Simulation summary

At the r2SCAN level, Y₂MgIn in #123 shows an ε_2^inter(0.5 eV) of 9.5, an ε_2^inter(0.75 eV) of 19, an ε_2^inter(1 eV) of 29, an ε_2^inter(1.25 eV) of 30, an ε_2^inter(1.5 eV) of 30 and an ε_2^inter(2 eV) of 18. At the r2SCAN level, K₆BrF₅ in #12 shows a m_h* (13° from c*) of 6.6 m0, a hole eff. mass (b direction) of 20 m0 and a hole band mass in a direction inclined at 13° to [100] of 20 m0. At the r2SCAN level, ordered Ga₀.₂₅Sc₀.₂₅In₀.₅N in #8 (ε_biax = +1% in the (100) plane) (remark: without LO-TO splitting) shows a maximum zone-center phonon frequency (no LO-TO splitting) of 608 cm-1. According to r2SCAN+rVV10, K₃SnAs₃ in #8 has a Drude plasma energy ħΩ_p of 1.02 eV, an RMS Fermi velocity of 3.02 ×10⁵ m/s, a ρ_0λ product of 161 ×10⁻¹⁶ Ω m², a smallest principal plasma frequency of 0.68 eV, an ω_p,max of 1.45 eV and a product of bulk resistivity and mean free path (ρ_0λ) along the optimal axis of 84.6 ×10⁻¹⁶ Ω m². At the revTPSS level, ordered FeGa₀.₂₅Al₀.₇₅ in #10 shows a cell volume per atom of 11.7 Å^3/atom. At the HSEsol level, the (10-10) surface of GaAl2P3 in P31m (5.8 Å film) shows a calculated VBM–CBM gap of 1.91 eV. At the r2SCAN+rVV10 level, AlO(OH) in Cmc21 shows an elastic shear modulus of 76.8 GPa, a modulus of elasticity of 189 GPa, a Poisson's ratio σ of 0.23, a mass density of 3.14 g cm⁻³, a K of 103 GPa and a universal anisotropy of 4.0. Experiment gives AlO(OH) (Pmn21) a shear modulus of 145.2 GPa (single crystal, Brillouin scattering) and a bulk modulus of 162.9 GPa (single crystal, Brillouin scattering). Experiment gives AlO(OH) (diaspore, Pnma) a density of 3.44 g/cm³ (printed as specific gravity). At the r2SCAN level, Sr₂Rh₄ZnSn₃ in #115 shows a cell volume per atom of 21.4 Å^3/atom. According to PBEsol+DMFT, LiTaRuSi in #216 has a largest lasting magnetic moment of any d shell in the paramagnetic regime of 0.000 μB and an instantaneous d-shell moment (maximum over sites) of 1.456 μB. According to r2SCAN+rVV10, for the best-conducting or the mean polarisation, ZrTi₂Bi in #131 (remark: above a zero of ε1 at 1.08 eV that is too damped to count) has a lowest plasmon energy (best-conducting or mean polarization) of 17.57 eV. According to r2SCAN+rVV10, PdInTe₄ in #12 has a heat of formation of -0.28 eV per atom. At the r2SCAN level, Mg hopping between interstitial positions in zinc oxide (doubly positive) (remark: this method missed its lab check) shows a migration barrier in the (0 0 1) plane of 0.90 eV.